When YPTe in P2_1/m, monoclinic is calculated with DFT (r2SCAN), the V/N is 24.6 Å3/atom.

We ran DFT (r2SCAN) on Y3InN2 in P6_3/mmc, hexagonal (at 8 GPa) and found that its V/N is 17.8 Å3/atom.

We ran r²SCAN+rVV10 on C14H32Cl8Fe2N4O6 in P-1 and found that its V/N is 10.2 Å3/atom.

We ran DFT (r2SCAN) on NaZn(CO3)2 in R-3, rhombohedral and found that its V/N is 10.6 Å3/atom.

When V4CdO10 in Amm2, orthorhombic is calculated with DFT (r2SCAN), the V/N is 14.7 Å3/atom.

When WMo6Re2C9 in P-62m, hexagonal is calculated with DFT (r2SCAN), the V/N is 10.2 Å3/atom.

When Zr4B2SbS in P-6m2, hexagonal is calculated with vdW-DF, the V/N is 18.5 Å3/atom.

When Mg2Hg2S3Te in R3m, rhombohedral is calculated with DFT (PBEsol), the V/N is 26.4 Å3/atom.

When Zr5GaBi3 in P6_3/mcm, hexagonal is calculated with DFT (r2SCAN), the V/N is 22.3 Å3/atom.

We ran DFT (r2SCAN) on BaCaBi2O4I2 in Amm2 and found that its V/N is 23.6 Å3/atom.

We ran DFT (r2SCAN) on Ti2Zn3Rh3 in R-3m, rhombohedral ((2+2) SL) and found that its V/N is 14.3 Å3/atom.

When rock-salt TaC in Fm-3m, cubic is calculated with revTPSS, the V/N is 11.0 Å3/atom. When TaC (Fm-3m) is measured, the volume is 11.04 Å³/atom (diffraction).

We ran DFT (r2SCAN) on MnCo10B3 in Fm-3m, cubic and found that its V/N is 10.0 Å3/atom.

When TiGeO4 in I-4m2, tetragonal (under biaxial strain of -1% in the (001) plane) is calculated with DFT (r2SCAN), the V/N is 10.9 Å3/atom.

We ran DFT (r2SCAN) on a disordered solid solution of Sc0.5Y0.5VO4 in I4_1/amd, tetragonal and found that its V/N is 12.5 Å3/atom.

When BaRe2O8·H2O in P-1, triclinic is calculated with DFT (r2SCAN), the V/N is 15.0 Å3/atom. In the lab, it shows a volume of 15.02 Å³/atom (292 K, diffraction).

We ran DFT (LDA) on TiPt3Au2 in Cmmm and found that its V/N is 15.2 Å3/atom.

We ran DFT (r2SCAN) on Zn2TiO4 in C2/m, monoclinic and found that its V/N is 11.2 Å3/atom. In experiments on Zn2TiO4 (P4322), the volume is 10.81 Å³/atom (diffraction).

We ran PET-OMat-S (machine-learned potential) on Hf3TiRu2 in Amm2, orthorhombic and found that its V/N is 17.8 Å3/atom.

When L12 FeNi3 in Pm-3m, cubic is calculated with DFT (r2SCAN), the V/N is 10.8 Å3/atom. Experiment gives it a volume of 11.14 Å³/atom (diffraction).

We ran SevenNet-0 (machine-learned potential) on Y3MnAl3Si2 in P-62m, hexagonal and found that its V/N is 19.2 Å3/atom.

We ran r²SCAN+rVV10 on PbCdSn2Sb4 in I-4, tetragonal (under biaxial strain of +0.8% in the (001) plane) and found that its V/N is 37.4 Å3/atom.

We ran MS2 on NaBa2Cu3S5 in C2/m, monoclinic and found that its V/N is 21.1 Å3/atom. Measurements on it find a volume of 21.12 Å³/atom (150 K, diffraction).

When orthorhombic RbBF4 is calculated with hybrid DFT (HSE06), the V/N is 16.1 Å3/atom. When it is measured, the volume is 15.61 Å³/atom (diffraction).

When Al6P3AsSb2 in P3m1 (-0.5% uniaxial strain along [0001]) is calculated with revTPSS, the V/N is 23.7 Å3/atom.

We ran DFT (r2SCAN) on K2BaPuO6 in P2_1/c, monoclinic and found that its V/N is 17.7 Å3/atom.

When rock-salt BaPo is calculated with PET-MAD-S 1.6 (machine-learned potential), the V/N is 45.7 Å3/atom.

When Cu2InSi in P2_1/m, monoclinic is calculated with DFT (r2SCAN), the V/N is 15.7 Å3/atom.

When PbHOBr in P6_3mc, hexagonal is calculated with MACE-MPA-0 (machine-learned potential), the V/N is 21.1 Å3/atom.

We ran r²SCAN+rVV10 on AgIn3As2S2 in P-4m2 and found that its V/N is 26.1 Å3/atom.

We ran DFT (r2SCAN) on La3Ni2Cu3 in Cmcm, orthorhombic and found that its V/N is 21.2 Å3/atom.

We ran r²SCAN+SOC on HfAu4 in I4/m (-0.5% uniaxial strain along [001]) and found that its V/N is 17.7 Å3/atom.